Computed values

C8H4N8 (P21, no. 4)
functional: HSE06
calculated direct gap E_g^dir: 3.91 eV
bandgap calculated with spin–orbit coupling (SOC): 3.91 eV

La2MgGeO6 (R3, no. 146)
functional: r2SCAN+U
calculated direct gap E_g^dir: 4.23 eV

ScOF (Pnma)
functional: HSE06
calculated direct gap E_g^dir: 7.06 eV
bandgap calculated with spin–orbit coupling (SOC): 6.92 eV

HfSi2N4 (C2/c, no. 15)
functional: r²SCAN
calculated direct gap E_g^dir: 3.00 eV

CaPb4Te5 (I4/mmm, no. 139)
functional: HSE06
calculated direct gap E_g^dir: 1.44 eV
bandgap calculated with spin–orbit coupling (SOC): 0.46 eV
calculated E_g^dir (with SOC): 0.46 eV

Na3UI2Cl6 (C2/m, no. 12)
functional: HSE06
calculated direct gap E_g^dir: 1.75 eV

Cu3Pt2AlIr6S16 (I-42m, no. 121)
functional: HSE06
calculated direct gap E_g^dir: 1.51 eV
bandgap calculated with spin–orbit coupling (SOC): 1.51 eV
density ρ: 7.72 g cm⁻³
ΔE vs. competing phases: 10 meV atom⁻¹

CsCl-type SrO
functional: HSE06
calculated direct gap E_g^dir: 4.39 eV
measured: SrO (NaCl structure, Fm-3m): smallest direct gap 5.79 eV (2 K, at X)

bowieite (Rh2S3)
functional: r2SCAN0
calculated direct gap E_g^dir: 1.95 eV
measured: band gap 0.8 eV (300 K, thermal activation)

K2SrBr2Cl2 (C2/m, no. 12)
functional: HSE06
calculated direct gap E_g^dir: 5.73 eV
bandgap calculated with spin–orbit coupling (SOC): 5.62 eV

UMoO6 (P21/c, no. 14)
functional: HSE06
calculated direct gap E_g^dir: 4.24 eV
bandgap calculated with spin–orbit coupling (SOC): 3.97 eV

Ag3Br2Cl (P3m1, no. 156)
functional: r2SCAN+rVV10
calculated direct gap E_g^dir: 1.41 eV